Calculated properties

Compound & Symmetry & Case & Functional & Result & observed \\
\hline
Rh2S3 & Pbcn & at 600 K & DFT-r2SCAN & lattice thermal conductivity along the a axis within a single 100 nm grain 5.2 W m⁻¹ K⁻¹; lattice thermal conductivity along the b axis within a single 100 nm grain 6.9 W m⁻¹ K⁻¹; phonon thermal conductivity in the c direction inside one 100 nm grain 6.8 W m⁻¹ K⁻¹ & - \\
BaLa3Ru7IrB8 & P-1, #2 & - & DFT-r2SCAN & G 58 GPa; Young's modulus 156 GPa & - \\
W2Al & P-3m1, #164 & - & HISS+SOC & theoretical bandgap 0.0 eV & - \\
CdCrSnS4 & Imma, #74 & - & DFT-r2SCAN & μ_0M_s 0.18 T; P(EF) 29 % & - \\
Ga2CrPuO8 & Cmmm, #65 & - & DFT-HSE06 & theoretical smallest direct band-gap energy Eg,dir 2.17 eV & - \\
(SBr3)(AsF6) & P21/c & - & r2SCAN+rVV10 & electric field gradient (EFG) Vzz at arsenic nuclei -1.18 ×10²¹ V/m²; asymmetry parameter η of the As EFG tensor 0.47; As NQCC (absolute value) 8.86 MHz; maximum arsenic nuclear quadrupole resonance (NQR) frequency 4.59 MHz; electric field gradient (EFG) Vzz at sulfur nuclei -15.3 ×10²¹ V/m²; asymmetry parameter η of the S EFG tensor 0.05 & - \\
Ba2FeAs2 & Ibam & - & r2SCAN+rVV10 & d ln μ/d ln V of the magnetic moment μ 0.18; bulk modulus (K) 42.9 GPa & - \\
La4GeS3 & R-3m, #166 & - & r2SCAN+rVV10 & nearest-neighbour bond length d(La–S) 2.94 Å; nearest-neighbour bond length d(La–Ge) 3.01 Å & - \\
HfZrFe2Ir2Al2 & P-4m2, #115 & - & DFT-r2SCAN & average partial charge on hafnium by Bader partitioning 1.65 e; average partial charge on zirconium by Bader partitioning 1.64 e; average partial charge on iron by Bader partitioning -0.62 e; average partial charge on iridium by Bader partitioning -2.85 e; average partial charge on aluminum by Bader partitioning 1.83 e & - \\
Pd8Cu2Te & C2/m, #12 & - & DFT-r2SCAN & Te 5p orbital occupancy per atom 3.8; normalized first moment of the occupied Te 5p projected density of states about EF -5.52 eV & - \\
Sc2MgRh3 & P-3m1 & - & DFT-r2SCAN & Mg NQCC (absolute value) 1.26 MHz; maximum magnesium nuclear quadrupole resonance (NQR) frequency 0.377 MHz & - \\
CeBr3F & Pmma, #51 & - & r2SCAN + SOC & SOC-induced valence-band spin splitting 0.00 meV; valence-band spin-splitting constant 0.00 eV Å; spin-splitting energy ΔE (CB) 0.00 meV; k-linear conduction-band spin-splitting coefficient 0.00 eV Å & - \\
Ca2CuSn6 & Amm2, #38 & - & DFT-r2SCAN & DOS(EF) (with SOC) 0.34 per eV per atom & - \\
Bi2O3 & Pbcn, #60 & - & r2SCANh & atomic volume 18 Å³ per atom & Bi2O3 (P-421c): volume = 16.91 Å³/atom (diffraction) \\
Ag3NpCl7 & Cm, #8 & - & r2SCAN+rVV10 shifted to the HSE06 gap & theoretical absorption onset energy minus bandgap 0.15 eV; threshold energy for direct absorption of 10 per micrometer 4.19 eV; α_direct at λ = 589 nm 0.00 per μm; ideal solar conversion efficiency of a 0.5 micron thick PV cell without phonon-assisted absorption 14.2 % & - \\
kusachiite (Bi2CuO4) & - & - & DFT-r2SCAN & atomic volume 15 Å³ per atom & volume = 15.03 Å³/atom (290 K, diffraction) \\